Simulation summary

formula & symmetry & system & functional & remark & result & lab value \\
\hline
NiCa2IO6 & P2_1/c, #14 & - & r²SCAN+U & - & sizes of spin moments (with spin-orbit coupling, Ni) 1.60 μB; net spin moment (with spin-orbit coupling) 1.11 μB per formula unit & - \\
thiourea (CH4N2S) & Pnma, #62 & at 1.5 GPa & HSE06+D3 & - & volume 10 Å³/atom & CH4N2S (Pnma) at ambient pressure: volume 11.27 Å³/atom (diffraction) \\
LiNa2PSe4(100) & I-4, #82 & 3.6 Å film & DFT-PBEsol & - & surface ionization energy 5.5 eV & - \\
BaB4O7 & Pmn2_1, #31 & - & DFT-HSE06 & - & theoretical least direct gap 9.10 eV; theoretical band gap with spin-orbit coupling 8.73 eV & - \\
Cd2Mn3O8 & C2/m & - & r²SCAN+U & - & rms displacement at 298 K (O, a) 0.078 Å; rms displacement at 298 K (O, b) 0.074 Å; rms displacement at 298 K (O, c) 0.074 Å & - \\
antiperovskite RhMn3N(111) & - & outermost layer a half-occupied layer of N, subsurface Mn3Rh & DFT-r2SCAN & - & tensile surface stress averaged over directions 0.8 N/m & - \\
Sc5Te6 & P-3m1, #164 & - & r²SCAN+rVV10 & - & states at the Fermi level 0.51 per eV per atom & - \\
Co3FrO6 & C2/m, #12 & - & r²SCAN+U & - & electrons per atom (filled shells, Co 3d) 7.0; band centre from the valence band top (filled shells, Co 3d) -2.88 eV; electrons per atom (filled shells, O 2p) 4.9; band centre from the valence band top (filled shells, O 2p) -2.97 eV & - \\
69.3SiO2–30.7Al2O3 glass (mol%) & - & - & DFT-r2SCAN & a learned potential made the glass & static dielectric constant 5.474 & - \\
Ag5Se2Cl & C2/m & - & DFT-PBEsol & doubtful: it relaxed to a cell whose proportions differ from the given one's by over 8% & formation energy -0.1 eV/atom & - \\
CdAlSbTe & R3m & on the lattice of ZnAlSbTe & GW (G0W0 from r²SCAN) & - & theoretical smallest direct gap 2.559 eV & - \\
1T-NbTe2 & - & - & r²SCAN+rVV10 & the magnetic order is undecided & net magnetic moment 0.0 μB/atom & - \\
CuIrV2 & P4/mmm, #123 & - & MACE-MPA-0 (machine-learned potential) & - & lowest optical phonon at the zone centre (negative if imaginary) 76.98 cm⁻¹ & - \\
AuYBaSeS2 & Cmcm, #63 & - & DFT-r2SCAN & - & r2SCAN gap without the coupling 1.82 eV & - \\
Y7SiSe5 & Cmcm, #63 & - & DFT-r2SCAN & - & formation energy -1.7 eV/atom & - \\
P63/mmc WS2(0001) on P42/nmc HfO2(101) & - & - & r²SCAN+rVV10 & - & work of separation 0.362 J/m²; shortest distance across 2.97 Å; interface dipole -0.0838 eV & - \\
39.7Y2O3–41.3TiO2–19Al2O3 glass (mol%) & - & - & DFT-r2SCAN & a learned potential made the glass & static dielectric constant 18.400 & - \\
RhTa4 & I4/m, #87 & - & DFT-PBEsol & - & volume 17 Å³/atom & - \\
YPt5Sb & P4/mmm & - & DFT-r2SCAN & - & resistivity at 300 K (a) 20 μΩ cm; resistivity at 300 K (c) 13 μΩ cm & - \\
BiSb3S2Te4 & Pm & sheet, 1 layer & rev-vdW-DF2 & - & formation energy -0.1 eV/atom & - \\
ZrHfSrBaO6 & F-43m, #216 & - & DFT-r2SCAN & - & electrons per atom (filled shells, Ba 5p) 5.9; band centre from the valence band top (filled shells, Ba 5p) -10.54 eV; electrons per atom (filled shells, Hf 5d) 1.8; band centre from the valence band top (filled shells, Hf 5d) -2.84 eV; electrons per atom (filled shells, Zr 4d) 1.8; band centre from the valence band top (filled shells, Zr 4d) -2.86 eV & - \\
cubic GaAs & - & Zn_Ga–Cu_Ga & DFT-HSE06 & - & transition level above valence band (0/-1) 0.15 eV; transition level below conduction band (0/-1) 1.20 eV; transition level above valence band (-1/-2) 0.36 eV; transition level below conduction band (-1/-2) 0.99 eV; transition level above valence band (-2/-3) 0.87 eV; transition level below conduction band (-2/-3) 0.47 eV & - \\
MgMn2P2O8F2 & P1, #1 & - & r²SCAN+U & - & energy above hull 67 meV/atom; density 3.48 g/cm³ & - \\
DyTb2Tl3Te6 & C2/m, #12 & - & r²SCAN+rVV10 & - & nearest neighbours (Dy–Te) 3.08 Å; nearest neighbours (Tb–Te) 3.09 Å; nearest neighbours (Tl–Te) 3.43 Å & - \\
SnSr2GeN & P2_1/m, #11 & 119Sn Mössbauer spectrum & r²SCAN+rVV10 & - & isomer shift against CaSnO3 or SnO2 (Sn) 2.08 mm/s; quadrupole splitting (Sn) 1.48 mm/s; field gradient Vzz (Sn) -17.6 ×10²¹ V/m²; field gradient's asymmetry (Sn) 0.34 & - \\
Ba3Ag3AuIn2 & Cm & - & DFT-r2SCAN & - & density of states within about 0.2 eV of the Fermi level 0.635 states/eV per atom & - \\
YScWO6 & P-31c & - & DFT-r2SCAN & - & mean electron effective mass 3.30 m_e & - \\
SnIr2Mg4Si & P-6m2, #187 & 119Sn Mössbauer spectrum & DFT-r2SCAN & - & isomer shift against CaSnO3 or SnO2 (Sn) 1.60 mm/s; quadrupole splitting (Sn) -2.59 mm/s; field gradient Vzz (Sn) 31.2 ×10²¹ V/m²; field gradient's asymmetry (Sn) 0.00 & - \\
SrInSe2 & P1 & - & r²SCAN+rVV10 & - & hole mass (at 18° from [011]) 0.37 m_e; hole mass (at 10° from the normal to the bc plane) 1.6 m_e; hole mass (at 12° from b) 3.0 m_e & - \\
Pt2Ge2TeSe & P2_1, #4 & +1% uniaxial strain along [010] & DFT-HSE06 & - & theoretical smallest direct gap 1.051 eV; energy relative to the unstrained cell 1.400 meV/atom; uniaxial stress, positive in tension 2.314 GPa & - \\
La3Au2Ge2 & C2/m & - & DFT-r2SCAN & metallic, and in good metals electrons carry most of the heat & bulk over shear modulus 2.80; longitudinal sound speed 3.47 km/s; transverse sound speed 1.71 km/s; mean sound speed 1.92 km/s; Debye temperature 192 K; minimum lattice thermal conductivity 0.43 W/(m K) & - \\
BaPtO3 & P63mc & (21-30) surface, ending in O over O, Ba and O, from the bulk band edges & DFT-r2SCAN & - & surface electron affinity 2.5 eV & - \\